Calculated properties

Formula	Space group	System	observed	Theory	Result
ordered Cs0.5K0.5TlBr2	#10	-	-	r2SCAN+rVV10	mean Bader basin volume (Cs) 38.4 Å³; mean Bader basin volume (K) 23.4 Å³; mean Bader basin volume (Tl) 34.1 Å³; mean Bader basin volume (Br) 44.2 Å³
Ni9IrGe2	#123	-	-	r²SCAN	magnetic moment 0.37 μB/atom
Ba2GaAl4Si3	#115	neutral antisite Ga on the Al sublattice (Ga(Al)) (site 2 of 3), periodic cell with 30 atoms	-	HSE	density of states within about 0.4 eV of the Fermi level 0.290 states/eV per atom
Ca2ZnP2	#36	conduction electrons	-	HSE06 + SOC	Seebeck coefficient at 900 K (doping 1e+18 per cm³) -571 μV/K; Seebeck coefficient at 900 K (doping 1e+19 per cm³) -374 μV/K; Seebeck coefficient at 900 K (doping 1e+20 per cm³) -195 μV/K; Seebeck coefficient at 900 K (doping 1e+21 per cm³) -91 μV/K
Y2Ti2Ge2N	I4/mmm	-	-	r²SCAN	mean Bader charge (Y) 1.61 e; mean Bader charge (Ti) 1.39 e; mean Bader charge (Ge) -2.06 e; mean Bader charge (N) -1.88 e
M'-yttrium orthotantalate	-	O vacancy (V(O)), at (0.27, 0.44, 0.99), Wyckoff 4g, synthesis conditions most conducive to this defect	-	r2SCAN with HSE06 band edges	formation energy with Fermi level in mid gap -0.12 eV
BaCo0.25Cr0.75P2O7	#2	substitutionally disordered alloy	-	r2SCAN+U	volume 13.2 Å³/atom
Au8Al2Ge	#12	-	-	r²SCAN	elastic constant (C11) 122 GPa; elastic constant (C12) 119 GPa; elastic constant (C13) 110 GPa; elastic constant (C22) 152 GPa; elastic constant (C23) 112 GPa; elastic constant (C33) 129 GPa
Na4GeO4	P-1	-	-	r²SCAN	nearest neighbours (Ge–O) 1.75 Å; nearest neighbours (Na–O) 2.27 Å
Cs2PbZn2S4	C2/m	-	-	HSE	theoretical band gap 2.31 eV
Ta2WTi	#225	-	-	DFT-LDA	lowest optical phonon at the zone centre (negative if imaginary) 127.3 cm⁻¹
Fm-3m SrS(100) on I-42d MgSiAs2(101)	-	-	-	r2SCAN+rVV10	work of separation 0.727 J/m²; shortest distance across 2.39 Å; interface dipole -1.48 eV
Tl2UCl5F	#8	-	-	r2SCAN+rVV10	formation energy -2.00 eV/atom
LaZnGa6	P4/mmm	-	-	r²SCAN	shear modulus 29.2 GPa; Young's modulus 77.3 GPa; Poisson ratio 0.32; density 6.65 g/cm³; hydrostatic bulk modulus 72.0 GPa; universal anisotropy index 4.7
Mg5Ga4Bi	#123	-	-	r²SCAN	width of hyperbolic range 0.00 eV; mean interband ε2 from 800 to 2500 nm 49
Na2BaH4	#63	-	-	r2SCAN+rVV10	electrons per atom (filled shells, Ba 5p) 6.0; band centre from the valence band top (filled shells, Ba 5p) -11.64 eV; electrons per atom (filled shells, H 1s) 1.6; band centre from the valence band top (filled shells, H 1s) -0.83 eV
rutile tin(IV) oxide	#136	-	shear modulus 101 GPa (single crystal, Voigt-Reuss-Hill average of ultrasonic elastic constants), Young's modulus 263 GPa (298 K), C11 261.7 GPa (single crystal), C12 177.2 GPa (cassiterite (rutile structure), 298 K), C13 155.5 GPa (cassiterite (rutile structure), 298 K), C33 449 GPa (single crystal, ultrasonic pulse superposition)	r²SCAN	shear modulus (Hill average) 98.85 GPa; Young's modulus (Hill average) 256.0 GPa; elastic constant C11 256.3 GPa; elastic constant C12 175.8 GPa; elastic constant C13 151.2 GPa; elastic constant C33 436.1 GPa
Mg5TiZn6	Cmmm	-	-	r²SCAN	resistivity times mean free path along worst axis 19.2 ×10⁻¹⁶ Ω m²
B3PAsSb	Cm	+0.8% uniaxial strain along [100]	-	GGA-PBEsol	energy relative to the unstrained cell 0.849 meV/atom; uniaxial stress, positive in tension 2.454 GPa
HfTi2B6	#191	-	-	r²SCAN	resistivity from phonons at 300 K (in the basal plane) 5.984 μΩ cm; resistivity from phonons at 300 K (along c) 7.465 μΩ cm; electron-phonon coupling constant λ 0.118; electrons' mean free path at 300 K 37.76 nm
Ba3P4(110) on a gallium antimonide (110) substrate, fit 2	-	-	-	r2SCAN+rVV10 with HSE06 band edges	valence offset (film less substrate) -0.799 eV; conduction offset (film less substrate) -0.343 eV
TiVSi2As2	#99	-	-	r²SCAN	shear modulus 111 GPa; Young's modulus 266 GPa; Poisson ratio 0.20; density 5.64 g/cm³; hydrostatic bulk modulus 146 GPa; universal anisotropy index 0.15
Y8CO4N3	#166	-	-	r²SCAN	field gradient Vzz (C) 0.29 ×10²¹ V/m²; field gradient's asymmetry (C) 0.00; field gradient Vzz (N) 0.68 ×10²¹ V/m²; field gradient's asymmetry (N) 0.81; quadrupole coupling size (N) 0.334 MHz; highest NQR line (N) 0.318 MHz
KAcNb6Cl18	#146	-	-	r2SCAN+rVV10	formation energy -1.87 eV/atom
Y3Mg3Ag2Ga	P-62m	-	-	r²SCAN	states at the Fermi level per eV per atom of its element (Y 4d) 1.07; states at the Fermi level per eV per atom of its element (Ag 4d) 0.043; states at the Fermi level per eV per atom of its element (Ga 4s) 0.011; states at the Fermi level per eV per atom of its element (Ga 4p) 0.78
Rb2MgH2F2	#139	-	-	r²SCAN	energy above hull 21 meV/atom; cohesive energy 3.20 eV/atom; density 3.42 g/cm³
Rb2CuBr3(013)	#62	top layer Cu, then Rb, from the bulk band edges	-	r2SCAN+rVV10	surface electron affinity 1.77 eV
chalcopyrite silver selenogallate	-	-	refractive index 2.5939 (single crystal, at 10000 nm, in the basal plane), refractive index 2.5608 (single crystal, at 10000 nm, along c)	r2SCAN+rVV10 shifted to the HSE06 gap	refractive index at 589 nm (across c) 3.02; refractive index at 589 nm (along c) 2.88
GdFe4Al8	I4/mmm	(110) surface, ending in 2 Al over 2 Al and 2 Fe	-	r²SCAN	work function 4.05 eV
L12 titanium trialuminide	#221	+0.5% isotropic strain within the (001) plane	-	EAM (force field)	lowest optical phonon at the zone centre (negative if imaginary) 225.3 cm⁻¹
Zr2Ir(112)	#140	-	-	r²SCAN	surface energy 2.02 J/m2
FeNi2Rh	#123	-	-	r²SCAN	largest atomic moment 3.27 μB; magnetisation 1.35 T; size of the spin polarisation at Fermi level 30 %; lead of parallel spins over the best other order 111 meV per magnetic atom